Calculations on RbI2 (space group P-1) with r2SCAN yield an electron band mass of 0.27 mₑ.

With WC, we obtain for zircon-type LuVO₄ (space group I4₁/amd) an electron band mass of 1.07 mₑ.

With r2SCAN, we obtain for Li₆SrCa₂O₆ (space group R3̄) an electron band mass of 0.83 mₑ.

Calculations on Ge₂ZrTiO₆ (space group I4mm) with PBEsol yield an electron band mass of 0.43 mₑ.

Calculations on cubic BAs (space group F-43m) with GFN1-xTB (tight binding) yield an electron band mass of 0.35 mₑ.

With LDA, we obtain for ZnSiN₂ (space group R3̄m) (+0.8% biaxial strain in the (0001) plane) an electron band mass of 0.43 mₑ.

With PBEsol, we obtain for alpha-GeTe (-1% biaxial strain in the (0001) plane) (remark: doubtful: the gap is so narrow that the bands may be inverted) an electron band mass of 0.08 mₑ.

With LDA (VWN), we obtain for fluorite CaF₂ an electron band mass of 0.54 mₑ.

Calculations on CdTe (+0.5% biaxial strain in the (001) plane) with PW91 yield an electron band mass of 0.06 mₑ. As measured, unstrained CdTe (F-43m) has an electron mass of 0.096 m_e.

With vdW-DF-cx, we obtain for ScBO₃ (space group R3̄c) (on the lattice of LuBO3) an electron band mass of 1.76 mₑ.

Calculations on Sr2ZrHfO6 (space group Amm2) (at 4 GPa) with AM05 yield an electron band mass of 0.53 mₑ.

Calculations on KNaTe (space group P4/nmm) with LDA yield an electron band mass of 0.21 mₑ.

Calculations on alpha-quartz SiO₂ (+2% biaxial strain in the (0001) plane) with LDA yield an electron band mass of 0.62 mₑ. Experiment gives SiO2 (amorphous) an electron mass of 0.5 m_e (film, tunnelling effective mass, thermally grown thin oxide, Fowler-Nordheim tunnelling).

With PBE+D3(BJ), we obtain for CdCl2-type CdBr₂ (space group R3̄m) (+4.5% uniaxial strain along [11-20]) an electron band mass of 0.27 mₑ.

Calculations on Sb₄(AsO₄)₃(PO₄) (space group P2₁/m) with r2SCAN yield an electron band mass of 1.57 mₑ.

With LDA, we obtain for antifluorite Na2Se (space group Fm-3m) an electron band mass of 0.22 mₑ.

With rSCAN, we obtain for Na₄H₃Cl (space group Pm3̄m) an electron band mass of 0.49 mₑ.

With r2SCAN, we obtain for LiGaSe₂ (space group I4̄2d) an electron band mass of 0.28 mₑ.

With r2SCAN, we obtain for In₃AsSe₂S (space group Pmn2₁) an electron band mass of 0.16 mₑ.

Calculations on Y2Th3MoO12 (space group P4/nbm) with r2SCAN yield an electron band mass of 12.13 mₑ.

With MS2, we obtain for ZnMg₂N₂ (space group P3̄m1) an electron band mass of 0.12 mₑ.

With PBEsol, we obtain for Na3H6TaO7 (space group R3) (+1.6% biaxial strain in the (0001) plane) an electron band mass of 0.53 mₑ.

Calculations on MgZnSi2O6 (space group Pbcn) with r2SCAN yield an electron band mass of 0.49 mₑ.

With r2SCAN, we obtain for LiSrSb (space group Pnma) an electron band mass of 0.45 mₑ.